DFT-HSE06 gives C$_{14}$H$_9$CuN$_6$S (space group P-1, no. 2) a calculated direct band gap of 1.62 eV and a calculated fundamental gap including spin–orbit effects of 1.62 eV.
DFT-HSE06 gives HgNaKSe$_2$ (space group P2/c, no. 13) a calculated direct band gap of 2.80 eV, a calculated fundamental gap including spin–orbit effects of 2.60 eV and a calculated direct gap E$_g$,dir with spin-orbit coupling included of 2.77 eV.
DFT-HSE06 predicts that C$_4$H$_{12}$ORe (space group C2/c, no. 15) has a calculated direct band gap of 3.39 eV.
Measurements on WS2 (P63/mmc) find a smallest direct gap of 1.98 eV (300 K, A exciton transition energy, exciton binding not added), a band gap of 1.38 eV and a density of 7.5 g/cm³ (C7). HSE06+D3 predicts that tungsten disulfide (WS$_2$) (space group P6$_3$/mmc, no. 194) has a calculated direct band gap of 2.40 eV, a calculated fundamental gap including spin–orbit effects of 1.24 eV, a density of 8.19 g cm⁻³ and a signed distance to the hull of all other phases (positive above) of -911 meV/atom.
DFT-HSE06 gives Na$_2$RbSbCl$_6$ (space group R3, no. 146) a calculated direct band gap of 4.55 eV, a calculated fundamental gap including spin–orbit effects of 4.29 eV and a calculated direct gap E$_g$,dir with spin-orbit coupling included of 4.34 eV.
DFT-HSE06 predicts that PaAgNa$_2$Te$_4$ (space group P2/m, no. 10) has a calculated direct band gap of 1.00 eV, a calculated fundamental gap including spin–orbit effects of 0.79 eV and a calculated direct gap E$_g$,dir with spin-orbit coupling included of 0.82 eV.
DFT-HSE06 gives Ga$_2$TlI$_3$ (space group I4/mmm, no. 139) a calculated direct band gap of 2.12 eV, a calculated fundamental gap including spin–orbit effects of 1.96 eV and a calculated direct gap E$_g$,dir with spin-orbit coupling included of 1.96 eV.
As measured, SnBi12O20 (I23) has a band gap of 2.86 eV (powder, 295 K, diffuse reflectance). DFT-r2SCAN gives SnBi$_{12}$O$_{20}$ (space group I23, no. 197) a calculated direct band gap of 3.26 eV and a calculated fundamental gap including spin–orbit effects of 2.57 eV.
DFT-HSE06 predicts that TcK$_2$Cs$_3$O$_6$ (space group C2/m, no. 12) has a calculated direct band gap of 2.80 eV and a calculated fundamental gap including spin–orbit effects of 2.78 eV.
Experiment gives ZnGdCsTe3 (Cmcm) a band gap of 2.12 eV (orthorhombic, approximate). CAM-B3LYP gives ZnGdCsTe$_3$ (space group Cmcm, no. 63) (at the r2SCAN+rVV10 geometry) a calculated direct band gap of 4.68 eV.
r²SCAN+rVV10 predicts that ordered Cs$_{0.8}$Rb$_{0.2}$Br (space group Immm, no. 71) has a calculated direct band gap of 4.84 eV.
r²SCAN+rVV10 gives RuAlBiTe$_5$ (space group Cm, no. 8) a calculated direct band gap of 0.62 eV.
DFT-HSE06 gives NiMgP$_2$O$_7$ (space group P1, no. 1) a calculated direct band gap of 5.03 eV, a density of 3.62 g cm⁻³ and a signed distance to the hull of all other phases (positive above) of 19 meV/atom.
DFT-HSE06 predicts that UAc$_3$Tl$_3$S$_8$ (space group R-3m, no. 166) has a calculated direct band gap of 2.64 eV.
DFT-HSE06 gives NH$_4$KI$_2$ (space group I4$_1$/amd, no. 141) a calculated direct band gap of 4.72 eV, a calculated fundamental gap including spin–orbit effects of 4.38 eV and a calculated direct gap E$_g$,dir with spin-orbit coupling included of 4.38 eV.
DFT-HSE06 gives TiLi$_4$Te$_3$O$_{12}$ (space group P2, no. 3) a calculated direct band gap of 3.40 eV, a calculated fundamental gap including spin–orbit effects of 3.20 eV and a calculated direct gap E$_g$,dir with spin-orbit coupling included of 3.40 eV.